Simulation summary

Calculations on CuCaSb (P-6m2, No. 187) with DFT-r2SCAN yield a mean Bader charge on calcium atoms of 1.44 e, a mean Bader charge on copper atoms of -0.30 e and a mean Bader charge on antimony atoms of -1.14 e.
With r2SCAN+rVV10, we obtain for C26H20CoN10S2 (C2/m, No. 12) an average on-site force constant of Co of 163 N/m, an average on-site force constant of C of 808 N/m, an average on-site force constant of N of 700 N/m, an average on-site force constant of H of 230 N/m and an average on-site force constant of S of 213 N/m.
With DFT-r2SCAN, we obtain for Hf5ZrN4 (C2/m) a formation enthalpy of -1.53 eV per atom.
Calculations on TlMgY(0001) (P-62m, No. 189) (outermost layer Y3Tl, subsurface Mg3Tl2) with DFT-r2SCAN yield a work function Φ of 3.53 eV.
With DFT-r2SCAN, we obtain for Ac3AlVS7 (P63) a modulus of the V atomic spin moment with SO coupling of 2.30 μB.
With r2SCAN+rVV10, we obtain for Al2La3I2 (C2/m, No. 12) an energy above the hull (EAH) of 16 meV atom⁻¹, an energy of cohesion of 4.32 eV per atom, a density of 5.29 g/cm3 and a spin-orbit-corrected formation energy per atom of -1.014 eV per atom.
With DFT-r2SCAN, we obtain for IrMg2Sc (Cmcm, No. 63) a volume per atom of 19.6 Å3/atom.
With r2SCAN+U, we obtain for CoYB5O10 (P21/c, No. 14) an electron density-of-states effective mass of 27 mₑ, an effective conduction band density of states (300 K) of 3.5e+21 cm⁻³, an energy distance to the next-lowest conduction band with the same spin orientation of 0.00 eV, a separation between the spin-up and spin-down conduction band minima of 2.01 eV, an effective hole mass for density of states calculations of 20 mₑ and an effective DOS N_v (T = 300 K) of 2.3e+21 cm⁻³.
Calculations on MnBaRbO4 (Pnma, No. 62) with r2SCAN+U yield a magnetic Curie temperature of 3.2 K, a mean-field transition temperature T_MF of 4.2 K, a Weiss temperature θ_W of 4.2 K, a spin-wave bandwidth of 2.3 meV, a spin wave stiffness D of 5.1 meV Å² and an A_exch of 0.03 pJ/m.
Calculations on Mo2CaBa3O9 (C2, No. 5) with r2SCAN+U and HSE06 (remark: signs depend on the cell's orientation) yield a d34 of -8.4 pC/N and a d36 of -1.0 pC/N.
Calculations on SnPtS3 (Pnma, No. 62) with r2SCAN+rVV10 yield a PDOS(E_F) of platinum 5d orbitals per eV per atom of Pt of 0.075, a PDOS(E_F) of tin 5s orbitals per eV per atom of Sn of 0.030, a PDOS(E_F) of tin 5p orbitals per eV per atom of Sn of 0.029 and a PDOS(E_F) of sulfur 3p orbitals per eV per atom of S of 0.054.
With DFT-r2SCAN, we obtain for Zn2BaSi2 (I4/mmm, No. 139) an unscreened Drude plasma frequency ħω_p of 3.90 eV, a minimum unscreened ħω_p over polarizations of 3.16 eV, a lowest-energy plasmon of 12.87 eV, a solar absorptivity of the opaque material of 49 %, a T_vis of a 10 nm film of 20 % and a width of the hyperbolic frequency range of 0.00 eV.
Calculations on Zr5Hf3N8 (R-3m, No. 166) with DFT-r2SCAN yield a number of 5d electrons per hafnium atom in filled states of 2.3, a barycentre of the filled part of the Hf 5d band referenced to the Fermi energy of -4.88 eV, a number of 4d electrons per zirconium atom in filled states of 2.5, a barycentre of the filled part of the Zr 4d band referenced to the Fermi energy of -4.20 eV, a number of 2p electrons per nitrogen atom in filled states of 4.1 and a barycentre of the filled part of the N 2p band referenced to the Fermi energy of -5.55 eV.
With DFT-r2SCAN, we obtain for the (211) surface of Mo3PtN (Pm-3m) a surface energy of 2.48 J/m^2.
With PET-OMAD-S (machine-learned potential), we obtain for IrPtSi (F-43m, No. 216) a polycrystalline longitudinal elastic wave velocity v_l of 4.805 km/s, a S-wave velocity of the polycrystalline material of 2.371 km/s and a Debye characteristic temperature from elastic data of 323.2 K.
Calculations on RhPbH2F8 (C2/m, No. 12) with r2SCAN+rVV10 yield a formation enthalpy of -1.89 eV per atom.
With DFT-r2SCAN, we obtain for L12 Pt3Co a local magnetic moment on Co of 2.30 μB and a local magnetic moment on Pt of 0.31 μB. Experiment gives it an ordered moment of 1.64 μB (Cu3Au type, for Co, atomically ordered) and an ordered moment of 0.26 μB (for Pt, polarized neutron diffraction).
Calculations on La3SbAsO (P21/m, No. 11) with r2SCAN+rVV10 yield a stiffness matrix element C44 of 27.1 GPa, a stiffness matrix element C55 of 25.1 GPa, a stiffness matrix element C66 of 57.1 GPa, a stiffness matrix element C15 of -0.5 GPa, a stiffness matrix element C25 of -4.3 GPa and a stiffness matrix element C35 of -2.7 GPa.
Calculations on KAu3Te2 (P-3m1) with r2SCAN + SOC yield a hole-band spin splitting of 0.00 meV, a valence-band spin-splitting coefficient α of 0.00 eV Å, a CB spin splitting of 0.00 meV and a k-linear conduction-band spin-splitting coefficient of 0.00 eV Å.
With HSE06+D3(BJ), we obtain for Hf2SnPtSe8 (P2/m) a lowest q = 0 optical phonon frequency ν_opt (minus sign if imaginary) of -60.38 cm^-1.
With r2SCAN+rVV10, we obtain for P42/mnm RuO2(100) on C2/m BaBiO3(111) (remark: this method failed a lab check: work of separation) a work per unit area to separate the interface into two free surfaces of 1.53 J/m^2.
With DFT-HSE06, we obtain for CuRh5Y6 (Cmmm, No. 65) (remark: doubtful: it includes the strain energy of another functional's geometry) a formation enthalpy of -0.90 eV per atom.
Calculations on vanadium (V, which isn't a vacancy) on Si's site next to a vacancy of Si in 4H-SiC (P63mc) with DFT-HSE06 (remark: V_Si–v_Si(-4) may not be converged; V_Si–v_Si can rearrange into a lower defect; shallow levels aren't counted) yield a most negative thermodynamically stable charge state of -4 e.
With DFT-r2SCAN, we obtain for Al3Cu2NiZr2Y (Amm2, No. 38) a bulk modulus K of 119 GPa.
With r2SCAN+rVV10, we obtain for AlAuTe2 (P42/m, No. 84) an effective mass of holes in the a–b plane of 1.0 mₑ and a hole eff. mass (c direction) of 0.36 mₑ.
Calculations on SnOHBr (C2/m, No. 12) with r2SCAN+rVV10 yield an EFG tensor eigenvalue V_zz for H of 4.08 ×10²¹ V/m², a (V_xx − V_yy)/V_zz at the H site of 0.02, a magnitude of C_Q(H) of 0.282 MHz, a highest pure quadrupole resonance frequency of hydrogen of 0.213 MHz, an EFG tensor eigenvalue V_zz for Br of -12.5 ×10²¹ V/m² and a (V_xx − V_yy)/V_zz at the Br site of 0.62.
With r2SCAN + SOC, we obtain for IrCo5Ti6 (Immm, No. 71) a magnetic hardness parameter of 1.24, an upper limit of the energy product of 28 kJ/m³ and a total spin magnetisation (μ₀M_spin) of 0.38 T.
With DFT-PBEsol, we obtain for CdSiP2 chalcopyrite (-0.5% isotropic strain within the (001) plane) a calculated band gap E_g of 1.30 eV. In experiments on unstrained CdSiP2 (I-42d), the band gap is 2.2 eV.
With rev-vdW-DF2, we obtain for a neutral Ti-on-Nb antisite in K3TiNb2O9 (P-3m1) (30-atom cell) a D(E) averaged from about 0.4 eV below to about 0.4 eV above E_F of 0.464 states/eV per atom.
With DFT-r2SCAN, we obtain for TiAg2Rb2Se4 (C222, No. 21) a calculated direct gap E_g,dir of 1.834 eV.
Calculations on Ag2CaSrSb2 (P-3m1, No. 164) with r2SCAN+rVV10 shifted to the HSE06 gap yield a refractive index at 589 nm (E ⊥ c) of 4.65 and a refractive index n_c at 589 nm of 4.76.
With r2SCAN+rVV10, we obtain for IrLiNa2Br6 (R3, No. 146) an electron density-of-states effective mass of 9.0 mₑ, an effective conduction band density of states (300 K) of 6.8e+20 cm⁻³, an energy of the next conduction band above the lowest one of 0.04 eV, an effective mass of holes of 3.8 mₑ, an effective hole mass for density of states calculations of 12 mₑ and an effective DOS N_v (T = 300 K) of 1e+21 cm⁻³.